First-principles data

Calculations on rhombohedral Nb3V2Mn7 in R3m, No. 160 with r²SCAN yield a crystallographic density D_x of 7.61 g/cm3, an E_coh of 4.28 eV per atom and a DOS at E_F of 0.832 per eV per atom.

With r2SCAN+rVV10, we obtain for a film of cubic ZrO2(110) on cubic Cs2SnCl6(110), lattice match 2 a W_sep of 0.374 J/m², a minimum distance across the interface d_min of 2.69 Å and an interface dipole Δ of -0.372 eV.

Calculations on non-crystalline Te0.5Sb0.36Ge0.14 with r2SCAN+rVV10 (remark: a learned potential made the glass) yield a mass density ρ_m of 5.79 g/cm3.

Calculations on monoclinic Hg3TeSe2 in Cc, No. 9 with r2SCAN+rVV10 yield a magnetization M of 0.00 μB/atom.

Calculations on tetragonal cobalt(II) chromate in I4_1md, No. 109 with HSE06 yield a theoretical band gap E_g of 0.00 eV.

Calculations on tetragonal CrPt6Zn in P4/mmm, No. 123 with r²SCAN yield a theoretical band gap E_g of 0.00 eV.

With r²SCAN, we obtain for rhombohedral barium nitride hydride in R-3m, No. 166 an energy above the convex hull of 13 meV atom⁻¹, an E_coh of 3.47 eV per atom and a crystallographic density D_x of 5.01 g/cm3.

Calculations on orthorhombic Yb2Os2O7 in Imma, No. 74 with r²SCAN yield a V/N of 11.9 Å³ per atom.

With r²SCAN, we obtain for tetragonal Fe2NiGa in I4/mmm, No. 139 a ρλ product along the least favorable axis of 8.07 ×10⁻¹⁶ Ω m² and a spin polarization P of the electric current of 60 %.

With r²SCAN, we obtain for CoSn-type NiIn a formation energy per atom of -0.22 eV per atom. In the lab, it shows a formation enthalpy of -47.35 kJ/mol, or -0.2454 eV/atom (298.15 K, experimental value quoted from Schmid).

Calculations on cubic PuNH in F-43m, No. 216 with r2SCAN shifted to the HSE06 gap yield a long-wavelength index of refraction of 3.89, an optical permittivity ε_opt of 15.1, a refractive index at a wavelength of 589 nm of 2.59, a photon energy hν at the 1 per micron onset of direct absorption of 0.69 eV, a theoretical onset–gap separation (E_onset − E_gap) of 0.16 eV and a photon energy hν at the 10 per micron onset of direct absorption of 0.91 eV.

With r2SCAN with HSE06 band edges, we obtain for a La-on-In antisite (La_In) in tetragonal BaLa2In2O7 in P4_2/mnm, No. 136 a zero-phonon line for electron capture in charge state +1 of 3.59 eV, a d_FC (electron capture, initial charge state +1) of 1.07 eV, a mean phonon energy of the q → q − 1 electron-capture transition with q = +1 of 50 meV, a lower bound on the HR factor for electron capture at charge +1 of 21.2, a classical barrier for nonradiative electron capture in the +1 charge state of 1.49 eV and an emission peak energy for radiative electron capture in charge state +1 of 2.52 eV.